compound & space group & system & functional & remark & result & observed \\
\hline
Sc$_{4}$Cu$_{2}$ZnGa & R-3m, No. 166 & - & r2SCAN & - & average Bader volume per Sc atom 11.9 Å^3; average Bader volume per Cu atom 22.6 Å^3; average Bader volume per Zn atom 23.8 Å^3; average Bader volume per Ga atom 26.3 Å^3 & - \\
calcite-type sodium nitrate & - & holes & r2SCAN + SOC & The holes are so heavy that they may hop rather than move in bands, which the calculation assumes & absolute Seebeck coefficient S(T = 300 K) at doping level N = 1e+18 cm⁻³ 886 uV/K; absolute Seebeck coefficient S(T = 300 K) at doping level N = 1e+19 cm⁻³ 687 uV/K; absolute Seebeck coefficient S(T = 300 K) at doping level N = 1e+20 cm⁻³ 489 uV/K; absolute Seebeck coefficient S(T = 300 K) at doping level N = 1e+21 cm⁻³ 290 uV/K & - \\
BaRuIrGe$_{2}$ & I-4m2, No. 119 & (100)-oriented surface, 12.8 Å thick film & PBEsol & - & specific surface energy 1.55 J/m^2 & - \\
PaN & Fm-3m & - & HSE06 & - & calculated band gap 0.00 eV & - \\
Ba$_{2}$Zr$_{7}$O$_{16}$ & R-3, No. 148 & V$_{O}$, on the 18f position with (x, y, z) = (0.01, 0.29, 0.14) & r2SCAN with HSE06 band edges & further charges may be stable & zero-phonon energy for hole capture at a centre of charge +1 3.69 eV; relaxation energy E$_{rel}$ (hole capture, initial charge +1) 1.21 eV; mean phonon energy E$_{ph}$ for capture of a hole by the +1 charge state 52 meV; lower bound to the Huang-Rhys S factor for hole capture at a centre in charge state +1 23.4; classical barrier height E$_{b}$ for nonradiative h⁺ capture at q = +1 1.28 eV; emission maximum assuming radiative hole capture by a center of charge +1 2.49 eV & - \\
P2$_{1}$/m MoTe$_{2}$ (001)/Fm-3m HfN (100) interface, lattice match 2 & - & - & r2SCAN+rVV10 & - & work of separation (WoS) 1.24 J/m^2; shortest interfacial contact distance 2.91 angstrom; contact potential difference (CPD) 2.42 eV & - \\
A15 V$_{3}$Pt & - & - & WC & - & cell volume per atom 13.6 Å^3/atom & volume = 13.89 Å³/atom (diffraction) \\
Ni (001)/orthorhombic perovskite-type LaScO$_{3}$ (100) & - & - & r2SCAN+rVV10 with HSE06 band edges & - & Φ$_{Bn}$ 2.17 eV & - \\
Pm-3m AuZn(110) on I4/mmm CaO2(001) & - & - & r2SCAN+rVV10 & this method failed a lab check: work of separation & work of separation (WoS) 1.37 J/m^2 & - \\
Y$_{2}$TiN & Immm, No. 71 & - & r2SCAN & - & site magnetic moment (max.) 0.50 μB; μ$_{0M}$ 0.00 T; spin polarization ratio at the Fermi energy (absolute value) 0.00 %; magnetic energy difference ΔE = E$_{other}$ − E$_{FM}$ (lowest-energy other order) -27 meV per magnetic atom & - \\
ZrNbO$_{4}$ & I4$_{1}$md, No. 109 & - & r2SCAN & - & μ_Zr 0.04 μB; μ_Nb 0.47 μB & - \\
Cr$_{4}$RhIr$_{3}$ & Pmma, No. 51 & - & r2SCAN & - & orbital-resolved DOS at E$_{F}$ for Cr 3d (eV⁻¹ per Cr atom) 0.75; orbital-resolved DOS at E$_{F}$ for Rh 4d (eV⁻¹ per Rh atom) 0.49; orbital-resolved DOS at E$_{F}$ for Ir 5d (eV⁻¹ per Ir atom) 0.48 & - \\